HfZrN2 [P4/mmm] by r2SCAN -> shear modulus μ 163 GPa, E 409 GPa
weberite-type Ag2Te2O7 by HSE06 -> calculated band gap Eg 0.67 eV
BaLaCuS3 [P2_1/m] by MACE-MPA-0 (machine-learned potential) -> enthalpy of formation -1.71 eV per atom
CS2 [Cmce] by PBEsol+D3 -> average electron effective mass 1.49 mₑ
Nb4ZnSnC2 [P-6m2], Li substituting for Zn, 1 in 4 by HSE06 -> substitutional energy 1.09 eV
TiMn2 [P63/mmc] by BEEF-vdW -> enthalpy of formation -0.25 eV per atom; vs experiment: formation enthalpy = -86.75 kJ/mol, or -0.2997 eV/atom (298 K, drop calorimetry)
Bi6WO12 [R-3], vacancy on the Bi sublattice, in the growth that favours it most by r2SCAN+rVV10 with HSE06 band edges -> ΔHf (EF = E_VBM + Eg/2) 1.42 eV
tetraindium triselenide [Pnnm] by BLYP (remark: it relaxed far from the starting structure) -> V/N 33.9 Å3/atom
CdSn3O4 [Amm2], +2% biaxial strain in the (001) plane by r2SCAN+D3(BJ) -> lowest zone-center optical phonon frequency (negative if imaginary) 74.85 cm^-1
YCuIn2 [I4/mmm] by r2SCAN -> absorption cross section per particle volume (C_abs/V) for a small sphere immersed in water, 400 to 700 nm 15 μm²/μm³, absorption cross section per particle volume (C_abs/V) for a small sphere immersed in water, 700 to 1350 nm 3.9 μm²/μm³
MgAc2NiO6 [Fm-3m] by revTPSS -> calculated max. energy gap near EF 1.032 eV, calculated energy separation between the highest filled and lowest empty states 1.032 eV
SrLa4As5 [Immm] by r2SCAN+rVV10 -> V/N 29.7 Å3/atom
Hf3TiZn4 [P4/mmm] by r2SCAN -> calculated band gap Eg 0.00 eV
NaSrBiSe3 [P2_1/m] by r2SCAN shifted to the HSE06 gap + spin-orbit coupling -> refractive index at 589 nm for light polarized at 22° to a 3.34, index of refraction at 589 nm for light polarized 22° from the c-axis 3.45, nb(589 nm) 3.99
BaAg2Te2 [P-3m1] by r2SCAN+rVV10 -> avg. Bader vol. (Ag) 24.3 Å^3, avg. Bader vol. (Ba) 27.9 Å^3, avg. Bader vol. (Te) 38.7 Å^3
Ni2ScGe2 [I4/mmm] by MACE-MPA-0 (machine-learned potential) -> C44 44.08 GPa, isotropic Poisson ratio (VRH) 0.347, longitudinal wave velocity of the polycrystalline aggregate 5.010 km s⁻¹, S-wave velocity of the polycrystalline material 2.422 km s⁻¹, Debye temperature from elastic constants 328.1 K